Within MACE-MPA-0 (machine-learned potential), Cd3HgS5Zn [Cm] is found to have a lowest optical phonon at the zone centre (negative if imaginary) of 28.83 cm⁻¹.
Within HSE, AlF6In2Li [Fm-3m] is found to have a theoretical band gap of 3.92 eV.
Within r²SCAN+rVV10, CsF3Tl [Fm-3m] is found to have a formation energy of -2.48 eV per atom.
Within PBEsol, at 300 K with vibrations, LuB4 (lutetium tetraboride) [P4/mbm] is found to have a volume at 300 K with vibrations by PBEsol of 9.73 Å³ per atom.
Cl3CoK [Pm-3m] was studied in r²SCAN+rVV10, where its formation energy equals -1.51 eV per atom.
Within HSE, Rb2PdCl4 [P4/mmm] is found to have a theoretical least direct gap of 3.24 eV.
Within r²SCAN, Cs2MgBr4 [Pnma] is found to have a volume of 40.3 Å³ per atom.
A 2D sheet of MoSe2Te2W [Pmn21] (3 layers) was studied in r²SCAN+D3(BJ), where its cleavage energy equals 0.47 J/m².
A neutral rubidium vacancy (V_Rb) in RbS2Y [R-3m] (28-atom cell, from the pure elements) was studied in GGA-PBEsol (remark: doubtful: it includes the strain energy of another functional's geometry), where its formation energy equals 3.22 eV.
Within r²SCAN+rVV10, the (11-20) facet of Al2CO (aluminium monoxycarbide) [P-6m2] (5.2 Å film) (remark: doubtful: it includes the strain energy of another functional's geometry) is found to have a surface energy of 1.64 J/m².
Within a learned potential, harmonic, on a structure that the potential relaxed and DFT didn't, Nd4O9Se5Ti4 [P4/mmm] is found to have a lowest optical phonon at Γ (negative if imaginary) by a learned potential of 29 cm⁻¹, a highest phonon at Γ without the LO shift by a learned potential of 878 cm⁻¹, a lowest phonon among the waves that double the cell (negative if imaginary) by a learned potential of 16 cm⁻¹, a most imaginary phonon (negative, or 0 if there is none) by a learned potential of 0 cm⁻¹, a top of the phonon spectrum by a learned potential of 898 cm⁻¹ and a mean phonon frequency by a learned potential of 268 cm⁻¹.
Within linear response in PBEsol, AsPZr2 [R-3m] is found to have an electron-phonon coupling λ of 0.46.
STeZn2 [P-4m2] was studied in PBEsol+D3(BJ)+U, where its theoretical band gap equals 1.11 eV. As measured, ZnS0.5Te0.5 (alloy) has a band gap of 2.36 eV.
Within r²SCAN+D3(BJ), a neutral Mo-on-Zr antisite in ZrMoS4 [P-6m2] (54-atom cell) is found to have a mean outward shift of the defect site's first shell of neighbours of -0.122 Å and a largest shift of a host atom of 0.134 Å.
Within GGA-PBEsol, C2HfSi [P3m1] (at 4 GPa) is found to have a change in volume of -2.196 %.
As4O7 [R-3m] (gap: G0W0) was studied in the Bethe-Salpeter equation (on r²SCAN's bands), where its binding energy of the lowest singlet exciton by the Bethe-Salpeter equation equals 1.412 eV, its height of the first bright exciton above the lowest singlet equals 0.000 meV, its separation of the lowest singlet from the first that isn't dark equals 0.000 meV, its total oscillator strength of the first bright exciton equals 0.20 per nm³, its best-polarised oscillator strength of the first bright exciton equals 0.3 per nm³ and its height of the lowest singlet exciton above the lowest triplet equals 423.3 meV.
Within GGA-PBE, BBeCTa [P-3m1] is found to have a theoretical band gap of 0.00 eV.
Within r²SCAN, fcc copper (+3% uniaxial strain along [111], other dimensions held) is found to have a density of states within about 0.2 eV of the Fermi level of 0.289 states/eV per atom, a mean Fermi velocity of 11.34 10⁵ m/s, a Drude plasma energy (mean over directions) of 9.129 eV, a Drude plasma energy (in the basal plane) of 9.145 eV, a Drude plasma energy (along c) of 9.098 eV and a resistivity times mean free path, ρλ (mean over directions) of 6.725 10⁻¹⁶ Ω m². As measured, unstrained Cu (Fm-3m) has a plasma energy of 8.8 eV (by fitting optical data), a plasma energy of 8.76 eV (Drude fit to optical data) and a plasma energy of 9.3 eV (bulk).
Bi4HgLa2 [I-4m2] (no spin) was studied in r²SCAN, where its formation energy equals -0.72 eV per atom.
Within PET-MAD-S 1.6+D3(BJ) (machine-learned potential), a sheet of Ga6TeSe3S2 [Cm] (3 layers) is found to have a cleavage energy of 0.30 J/m².
Cl4CuSc [P2/c] was studied in r²SCAN+D4, where its magnetic moment equals 0.00 μB per atom.
Within r²SCAN+rVV10, LaOSeTl [R-3m] is found to have a density of 7.32 g/cm³, an energy above competing phases of 11 meV/atom and a cohesive energy of 5.33 eV/atom.
Within r²SCAN+U, NaNiF5 [C2/c] is found to have a formation energy of -1.96 eV per atom.
Within GGA-PBEsol, TiNbC [P3m1] is found to have a lowest optical phonon at the zone centre (negative if imaginary) of 189.8 cm⁻¹.